Crystal; Symmetry; System; Method; Remark; Result; experimental value
Sc₂S₂Te; P3̄m1; -; r²SCAN+D3(BJ)+SOC; -; calculated energy band gap 0.94 eV; -
La₂PdAu₄Ga₃; P4̄m2; -; r²SCAN; -; "interband contribution to ε2 at 0.5 eV 87; interband contribution to ε2 at 0.75 eV 45; interband contribution to ε2 at 1 eV 34; interband contribution to ε2 at 1.25 eV 26; interband contribution to ε2 at 1.5 eV 21; interband contribution to ε2 at 2 eV 13"; -
Ba2NiRh2; Immm; -; r²SCAN + spin-orbit coupling; -; magnetocrystalline anisotropy energy per unit volume 0.10 MJ/m³; -
ordered CaNi₂Sn₁.₅Ge₀.₅; P4̄m2; -; r²SCAN; -; density of states at the Fermi level with spin-orbit coupling 0.54 per eV per atom; -
Rh₂Ir₉Pt; P4/mmm; -; r²SCAN; -; "density of states at the Fermi level with spin-orbit coupling 1.06 per eV per atom; cohesive energy with SOC 6.08 eV per atom"; -
K₂Cd₃Cl₈; C2/m; -; r²SCAN+rVV10; -; "K 3p orbital occupancy per atom 6.0; K 3p-band center vs. VBM (occupied states) -11.10 eV; Cd 4d orbital occupancy per atom 10; Cd 4d-band center vs. VBM (occupied states) -6.29 eV; Cl 3p orbital occupancy per atom 5.7; Cl 3p-band center vs. VBM (occupied states) -1.16 eV"; -
LiNbO3-type zinc tin trioxide; R3c; Ta replacing Zn, on 1 of 8 sublattice sites; r²SCAN; -; "cell parameter a 5.356 Å; c-axis lattice parameter 14.26 Å; ⟨dNN⟩ (dopant site, 3-fold coordination) 1.932 Å; relative change in volume per atom 4.443 %"; -
amorphous (ZnO)₀.₇₂₃(WO₃)₀.₂₁₃(In₂O₃)₀.₀₆₄; -; -; r²SCAN+rVV10; a learned potential made the glass; "minimum thermal conductivity κ_min at room temperature from the Cahill model 0.79 W m-1 K-1; high-temperature minimum thermal conductivity (Cahill model) 0.86 W m-1 K-1; longitudinal acoustic velocity 4.31 km/s; transverse speed of sound 2.10 km/s"; -
Te₃Se; C2/m; -; r²SCAN+rVV10; -; "mean Bader charge on tellurium atoms 0.11 e; mean Bader charge on selenium atoms -0.33 e"; -
(110)-oriented rock-salt gallium monotelluride surface; Fm3̄m; top layer GaTe, then GaTe; r²SCAN; -; E_surf 0.28 J m⁻²; -
SrB4O6F2; P-1; -; r²SCAN; -; ΔE(VB1–VB2) 0.00 eV; -
La₂Mg₃Ag₂; C2/m; -; r²SCAN; -; "Vzz(La) 5.25 ×10²¹ V/m²; EFG asymmetry parameter η at the La site 0.62; magnitude of CQ(La) 26.1 MHz; La NQR frequency ν_NQR (highest line) 5.37 MHz; Vzz(Ag) 7.82 ×10²¹ V/m²; EFG asymmetry parameter η at the Ag site 0.79"; -
VIr₃; Pmmn; -; r²SCAN; -; "real part of the dielectric constant at a wavelength of 633 nm 15; dielectric loss factor ε″ at 633 nm wavelength 49"; -
Sr₃Ni₂Sn₄; C2/m; -; r²SCAN; -; calculated energy gap including spin-orbit interaction 0.00 eV; -
Na3TeF; Pm-3m; -; r²SCAN; -; E_f -1.86 eV per atom; -
Mg₂Pt₂Ga; C2/c; -; r²SCAN; -; "reflectivity at 450 nm 48 %; reflectivity at 550 nm 56 %; reflectivity at 633 nm 56 %; reflectivity at 650 nm 56 %"; -
TiNi₂Ga₂; Pmmn; -; r²SCAN; -; "interband contribution to ε2 at 0.5 eV 35; interband contribution to ε2 at 0.75 eV 36; interband contribution to ε2 at 1 eV 31; interband contribution to ε2 at 1.25 eV 24; interband contribution to ε2 at 1.5 eV 27; interband contribution to ε2 at 2 eV 18"; -
Ba3VO5; P4/ncc; -; r²SCAN+U; "has imaginary modes; without LO-TO splitting"; maximum zone-center phonon frequency (no LO-TO splitting) 813 cm⁻¹; -
VPdPt; Cmcm; -; r²SCAN; -; (ρλ)_max (worst transport axis) 24.6 ×10⁻¹⁶ Ω m²; -
amorphous (ZnO)₀.₆₆(SiO₂)₀.₁₇(WO₃)₀.₁₁(SnO₂)₀.₀₆; -; -; r²SCAN with HSE06's shift; a learned potential made the glass; "calculated Tauc gap 3.87 eV; optical constant n at 633 nm 1.906"; -
zirconium cobalt; Pnma; -; r²SCAN; -; "magnitude of CQ(Co) 36.0 MHz; Co NQR frequency ν_NQR (highest line) 7.46 MHz"; -
HfW₂AlN₄; P3m1; lattice fixed to that of NbW₂AlN₄; PBEsol; -; electronic DOS in a window of about ±0.2 eV centered on the Fermi energy 0.526 states/eV per atom; -
BaPt2P2; I4/mmm; neutral P interstitial, 25-atom cell; AM05; -; electronic DOS in a window of about ±0.4 eV centered on the Fermi energy 0.394 states/eV per atom; -
NbAs2; C2/m; -; r²SCAN; -; mean atomic volume 18.2 A^3/atom; volume = 18.01 Å³/atom (295 K, diffraction)
Zr₂FeCo₃; R3̄m; -; r²SCAN; -; "intraband plasma frequency 3.11 eV; rms electron group velocity at EF 2.77 ×10⁵ m/s; λ × ρ0 15.6 ×10⁻¹⁶ Ω m²; ωp,min 3.01 eV; maximum plasma frequency 3.31 eV; resistivity–mean free path product along the best axis 13.7 ×10⁻¹⁶ Ω m²"; -
Sb₂O₃F₃; Amm2; -; r²SCAN+rVV10; -; mean atomic volume 17.6 A^3/atom; -
SbAsTe₃; C2/m; temperature: 900, bands: hse06, carriers: holes, doping: 19; perturbation theory (r²SCAN); -; high-frequency dielectric constant used as input to AMSET 33.8; -
NaCaP₃O₉; P1̄; -; r²SCAN; -; "E_hull 0.0 meV atom⁻¹; energy of cohesion 5.39 eV per atom; mass per unit volume 2.86 g/cm³"; density = 2.865 g/cm³ (triclinic, crystalline polyphosphate fibre)
Bi2Cu2Al2S3Cl8; P63/m; -; r²SCAN+rVV10; -; "Vzz(Bi) -30.2 ×10²¹ V/m²; EFG asymmetry parameter η at the Bi site 0.00; magnitude of CQ(Bi) 309 MHz; Bi NQR frequency ν_NQR (highest line) 51.4 MHz; Vzz(Al) -1.45 ×10²¹ V/m²; EFG asymmetry parameter η at the Al site 0.00"; -
Li; Im-3m; -; rev-vdW-DF2; from a calculation that gave no moduli; "c44 10.8 GPa; c66 10.8 GPa"; C44 = 8.78 GPa (bcc, single crystal, 298 K)
La₄Bi₂SbSe; P2/m; -; r²SCAN+rVV10; -; "intraband plasma frequency 3.05 eV; rms electron group velocity at EF 6.29 ×10⁵ m/s; λ × ρ0 33.4 ×10⁻¹⁶ Ω m²; ωp,min 3.00 eV; maximum plasma frequency 3.09 eV; resistivity–mean free path product along the best axis 32.5 ×10⁻¹⁶ Ω m²"; -
changchengite (IrBiS); -; -; vdW-DF3-opt2; -; calculated energy band gap 0.62 eV; -